Simulation summary

[PET-OMAD-S (machine-learned potential)] cubic diamond (carbon) (C), at p = 12 GPa: isotropically averaged linear thermal expansion coefficient (TEC) at 300 K = 1.235 ppm/K, Grüneisen parameter at 300 K = 0.927, constant-pressure heat capacity at 300 K = 6.209 J/(mol K), S at 298.15 K = 2.369 J/(mol K); vs measured: C (diamond, Fd-3m) at ambient pressure: linear thermal expansion coefficient 1 10⁻⁶/K (298 K), Grüneisen parameter 1.1 (293 K, from expansion), heat capacity 6.25 J/(mol K) (273 to 373 K), standard entropy 2.44 J/(mol K) (298 K, third-law calorimetry)
[PBEsol] B2 CaCd (Pm-3m): isotropically averaged linear thermal expansion coefficient (TEC) at 300 K = 20.43 ppm/K, Grüneisen parameter at 300 K = 1.452, constant-pressure heat capacity at 300 K = 50.76 J/(mol K), S at 298.15 K = 89.62 J/(mol K)
[PBEsol] Nb₄Fe₃RuSb₄ (P4̄3m): isotropically averaged linear thermal expansion coefficient (TEC) at 300 K = 6.400 ppm/K, Grüneisen parameter at 300 K = 1.628, constant-pressure heat capacity at 300 K = 278.0 J/(mol K), S at 298.15 K = 342.0 J/(mol K), double refraction (ne − no) = 0.000
[PBEsol] HfTi₃C₄ (Pm3̄m): isotropically averaged linear thermal expansion coefficient (TEC) at 300 K = 5.854 ppm/K, Grüneisen parameter at 300 K = 1.630, constant-pressure heat capacity at 300 K = 143.12 J/(mol K), S at 298.15 K = 113.92 J/(mol K)
[PBEsol] In₃BN₄ (P4̄3m): isotropically averaged linear thermal expansion coefficient (TEC) at 300 K = 4.486 ppm/K, Grüneisen parameter at 300 K = 0.962, constant-pressure heat capacity at 300 K = 144.88 J/(mol K), S at 298.15 K = 147.84 J/(mol K)
[PET-OMAD-S (machine-learned potential)] 3C-silicon carbide (SiC), at p = 2 GPa: isotropically averaged linear thermal expansion coefficient (TEC) at 300 K = 2.241 ppm/K, Grüneisen parameter at 300 K = 0.675, constant-pressure heat capacity at 300 K = 27.20 J/(mol K), S at 298.15 K = 17.250 J/(mol K); vs measured: SiC (cubic, F-43m) at ambient pressure: heat capacity 26.9 J/(mol K) (298 K); SiC (phase not stated) at ambient pressure: Grüneisen parameter 0.76 (high-temperature value, thermal expansion); SiC (β, F-43m) at ambient pressure: linear thermal expansion coefficient 4.4 10⁻⁶/K (ceramic, sintered with B and C additives); SiC (β, cubic, F-43m) at ambient pressure: standard entropy 16.6 J/(mol K)
[PET-OMAD-S (machine-learned potential)] Ru₄Al₃Si (Im3̄m): isotropically averaged linear thermal expansion coefficient (TEC) at 300 K = 8.724 ppm/K, Grüneisen parameter at 300 K = 2.002, constant-pressure heat capacity at 300 K = 179.60 J/(mol K), S at 298.15 K = 197.84 J/(mol K)
[PBEsol] L12 TaIr₃: isotropically averaged linear thermal expansion coefficient (TEC) at 300 K = 5.785 ppm/K, Grüneisen parameter at 300 K = 2.283, constant-pressure heat capacity at 300 K = 97.60 J/(mol K), S at 298.15 K = 137.36 J/(mol K)
[PET-OMAD-S (machine-learned potential)] rock-salt tantalum carbide (TaC): isotropically averaged linear thermal expansion coefficient (TEC) at 300 K = 6.096 ppm/K, Grüneisen parameter at 300 K = 2.019, constant-pressure heat capacity at 300 K = 37.08 J/(mol K), S at 298.15 K = 46.72 J/(mol K); vs measured: linear thermal expansion coefficient 6.46 10⁻⁶/K, heat capacity 36.74 J/(mol K) (298.16 K), standard entropy 10.1 cal/(mol K) (S(298.15 K) - S(0 K))
[PBEsol] NaCl-type yttrium monosulfide (YS): isotropically averaged linear thermal expansion coefficient (TEC) at 300 K = 11.17 ppm/K, Grüneisen parameter at 300 K = 1.855, constant-pressure heat capacity at 300 K = 46.98 J/(mol K), S at 298.15 K = 59.32 J/(mol K)
[PBEsol] Y2TlAg (Fm-3m): isotropically averaged linear thermal expansion coefficient (TEC) at 300 K = 13.13 ppm/K, Grüneisen parameter at 300 K = 1.642, constant-pressure heat capacity at 300 K = 102.04 J/(mol K), S at 298.15 K = 196.36 J/(mol K)
[PBEsol] potassium chloride (KCl): isotropically averaged linear thermal expansion coefficient (TEC) at 300 K = 38.06 ppm/K, Grüneisen parameter at 300 K = 1.607, constant-pressure heat capacity at 300 K = 51.22 J/(mol K), S at 298.15 K = 82.98 J/(mol K); vs measured: linear thermal expansion coefficient 35 10⁻⁶/K (NaCl structure, 300 K, X-ray), Grüneisen parameter 1.44 (298 K, thermodynamic Grüneisen parameter), heat capacity 51.3 J/(mol K) (298.15 K, evaluated compilation), standard entropy 19.8 cal/(mol K) (298 K, heat capacity integration)
[PET-OMAD-S (machine-learned potential)] c-boron nitride (BN), at p = 20 GPa: isotropically averaged linear thermal expansion coefficient (TEC) at 300 K = 1.495 ppm/K, Grüneisen parameter at 300 K = 0.854, constant-pressure heat capacity at 300 K = 15.688 J/(mol K), S at 298.15 K = 6.616 J/(mol K); vs measured: BN (F-43m) at ambient pressure: linear thermal expansion coefficient 1.15 10⁻⁶/K (300 K, handbook value); BN (cubic (β), F-43m) at ambient pressure: heat capacity 16.6 J/(mol K); BN (hexagonal, P63/mmc) at ambient pressure: standard entropy 14.8 J/(mol K) (298 K)
[PBEsol] rock-salt hafnium carbide (HfC): isotropically averaged linear thermal expansion coefficient (TEC) at 300 K = 5.338 ppm/K, Grüneisen parameter at 300 K = 1.601, constant-pressure heat capacity at 300 K = 37.90 J/(mol K), S at 298.15 K = 38.80 J/(mol K); vs measured: linear thermal expansion coefficient 6.3 10⁻⁶/K (rock salt), heat capacity 36.2 J/(mol K) (ceramic), standard entropy 39.5 J/(mol K) (cubic, 298 K)
[PBEsol] TiMo (Pm3̄m): isotropically averaged linear thermal expansion coefficient (TEC) at 300 K = 8.895 ppm/K, Grüneisen parameter at 300 K = 1.852, constant-pressure heat capacity at 300 K = 49.90 J/(mol K), S at 298.15 K = 68.54 J/(mol K)
[PBEsol] cubic rubidium telluride (Rb2Te): isotropically averaged linear thermal expansion coefficient (TEC) at 300 K = 28.05 ppm/K, Grüneisen parameter at 300 K = 1.313, constant-pressure heat capacity at 300 K = 76.65 J/(mol K), S at 298.15 K = 166.95 J/(mol K)
[PBE] B2 NiAl (Pm-3m): isotropically averaged linear thermal expansion coefficient (TEC) at 300 K = 12.83 ppm/K, Grüneisen parameter at 300 K = 1.967, constant-pressure heat capacity at 300 K = 46.48 J/(mol K), S at 298.15 K = 53.50 J/(mol K); vs measured: linear thermal expansion coefficient 13.5 10⁻⁶/K (polycrystal, 293 to 473 K, push-rod dilatometry), heat capacity 10.984 cal/(mol K) (298 K), standard entropy 54.1 J/(mol K) (cubic, 298 K)
[PBEsol] Au (Fm-3m): isotropically averaged linear thermal expansion coefficient (TEC) at 300 K = 14.55 ppm/K, Grüneisen parameter at 300 K = 3.170, constant-pressure heat capacity at 300 K = 25.72 J/(mol K), S at 298.15 K = 47.99 J/(mol K); vs measured: linear thermal expansion coefficient 14.2 10⁻⁶/K (fcc, 293 K), Grüneisen parameter 3.03 (fcc), heat capacity 25.2 J/(mol K) (298 K, commercially pure), standard entropy 47.4 J/(mol K) (fcc, 298 K)
[PET-OMAD-S (machine-learned potential)] germanium (Ge): isotropically averaged linear thermal expansion coefficient (TEC) at 300 K = 5.425 ppm/K, Grüneisen parameter at 300 K = 0.611, constant-pressure heat capacity at 300 K = 23.24 J/(mol K), S at 298.15 K = 32.95 J/(mol K); vs measured: linear thermal expansion coefficient 6 10⁻⁶/K (diamond, 298 K), Grüneisen parameter 0.77 (298 K, heat capacity taken from Debye model, expansion and bulk modulus), heat capacity 22.2 J/(mol K) (diamond cubic, 293 K), standard entropy 31.1 J/(mol K) (cubic, 298 K)
[PBEsol] NbV₃ (Fm3̄m): isotropically averaged linear thermal expansion coefficient (TEC) at 300 K = 8.306 ppm/K, Grüneisen parameter at 300 K = 1.637, constant-pressure heat capacity at 300 K = 99.24 J/(mol K), S at 298.15 K = 126.96 J/(mol K)
[PBEsol] AlBP₂ (P4̄m2): isotropically averaged linear thermal expansion coefficient (TEC) at 300 K = 3.400 ppm/K, Grüneisen parameter at 300 K = 0.597, constant-pressure heat capacity at 300 K = 74.40 J/(mol K), S at 298.15 K = 65.08 J/(mol K)
[LDA] rock-salt CaS (Fm-3m): isotropically averaged linear thermal expansion coefficient (TEC) at 300 K = 12.40 ppm/K, Grüneisen parameter at 300 K = 1.435, constant-pressure heat capacity at 300 K = 46.40 J/(mol K), S at 298.15 K = 53.84 J/(mol K); vs measured: linear thermal expansion coefficient 17 10⁻⁶/K (rock salt, 298 K), heat capacity 47.4 J/(mol K) (300 K), standard entropy 13.5 cal/(mol K) (crystalline solid, 298.15 K, low-temperature calorimetry)
[LDA] rock-salt cesium chloride (CsCl) (Fm3̄m): isotropically averaged linear thermal expansion coefficient (TEC) at 300 K = 26.17 ppm/K, Grüneisen parameter at 300 K = 1.437, constant-pressure heat capacity at 300 K = 50.70 J/(mol K), S at 298.15 K = 100.12 J/(mol K); vs measured: CsCl (Pm-3m): linear thermal expansion coefficient 46 10⁻⁶/K, Grüneisen parameter 2.04, standard entropy 24.18 cal/(mol K) (298 K); CsCl (sII): heat capacity 52.5 J/(mol K) (298.15 K)
[PET-OMAD-S (machine-learned potential)] hafnium silicate (HfSiO₄) (I4₁/amd): isotropically averaged linear thermal expansion coefficient (TEC) at 300 K = 2.658 ppm/K, Grüneisen parameter at 300 K = 0.671, constant-pressure heat capacity at 300 K = 101.64 J/(mol K), S at 298.15 K = 92.22 J/(mol K); vs measured: linear thermal expansion coefficient 3.6 10⁻⁶/K (298 to 1573 K, XRD)
[PBEsol] aluminum antimonide (AlSb): isotropically averaged linear thermal expansion coefficient (TEC) at 300 K = 3.815 ppm/K, Grüneisen parameter at 300 K = 0.478, constant-pressure heat capacity at 300 K = 45.64 J/(mol K), S at 298.15 K = 66.68 J/(mol K); vs measured: linear thermal expansion coefficient 3.7 10⁻⁶/K (zincblende, 300 K), Grüneisen parameter 0.6 (high-temperature value, thermal expansion), heat capacity 46.4 J/(mol K) (zincblende, 298.15 K), standard entropy 63 J/(mol K) (zincblende, 298 K)
[PET-OMAD-S (machine-learned potential)] niobium (Nb): isotropically averaged linear thermal expansion coefficient (TEC) at 300 K = 8.358 ppm/K, Grüneisen parameter at 300 K = 1.625, constant-pressure heat capacity at 300 K = 24.32 J/(mol K), S at 298.15 K = 37.68 J/(mol K); vs measured: linear thermal expansion coefficient 7.2 10⁻⁶/K (mean up to 100 C), Grüneisen parameter 1.58, heat capacity 24.6 J/(mol K) (bcc, 298.15 K), standard entropy 36.27 J/(mol K) (298 K)
[PBEsol] rock-salt silver bromide (AgBr): isotropically averaged linear thermal expansion coefficient (TEC) at 300 K = 28.20 ppm/K, Grüneisen parameter at 300 K = 2.491, constant-pressure heat capacity at 300 K = 52.32 J/(mol K), S at 298.15 K = 103.54 J/(mol K); vs measured: linear thermal expansion coefficient 34.8 10⁻⁶/K, Grüneisen parameter 2.354 (rock salt, 298 K), heat capacity 52.38 J/(mol K) (cubic), standard entropy 107.1 J/(mol K) (bromargyrite, 298 K)
[PBEsol] Cu3AgO2 (R-3m): isotropically averaged linear thermal expansion coefficient (TEC) at 300 K = 8.236 ppm/K, Grüneisen parameter at 300 K = 0.872, constant-pressure heat capacity at 300 K = 125.94 J/(mol K), S at 298.15 K = 189.18 J/(mol K)
[PBEsol] B1 potassium hydride (KH) (remark: doubtful): isotropically averaged linear thermal expansion coefficient (TEC) at 300 K = 34.08 ppm/K, Grüneisen parameter at 300 K = 1.090, constant-pressure heat capacity at 300 K = 38.78 J/(mol K), S at 298.15 K = 49.92 J/(mol K); vs measured: linear thermal expansion coefficient 31.9 10⁻⁶/K (295 to 543 K, in situ synchrotron powder XRD), heat capacity 37.91 J/(mol K)
[PET-OMAD-S (machine-learned potential)] rock-salt scandium bismuthide (ScBi): isotropically averaged linear thermal expansion coefficient (TEC) at 300 K = 14.32 ppm/K, Grüneisen parameter at 300 K = 1.661, constant-pressure heat capacity at 300 K = 49.00 J/(mol K), S at 298.15 K = 80.44 J/(mol K)
[PBE] fluorite-type AuIn₂: isotropically averaged linear thermal expansion coefficient (TEC) at 300 K = 22.51 ppm/K, Grüneisen parameter at 300 K = 2.166, constant-pressure heat capacity at 300 K = 77.67 J/(mol K), S at 298.15 K = 148.98 J/(mol K)
[PBEsol] rock-salt scandium nitride (ScN): isotropically averaged linear thermal expansion coefficient (TEC) at 300 K = 7.643 ppm/K, Grüneisen parameter at 300 K = 1.756, constant-pressure heat capacity at 300 K = 38.04 J/(mol K), S at 298.15 K = 29.70 J/(mol K); vs measured: linear thermal expansion coefficient 8.4 10⁻⁶/K (face-centred cubic, 293 to 1343 K), heat capacity 37 J/(mol K), standard entropy 29.7 J/(mol K) (cubic, 298 K)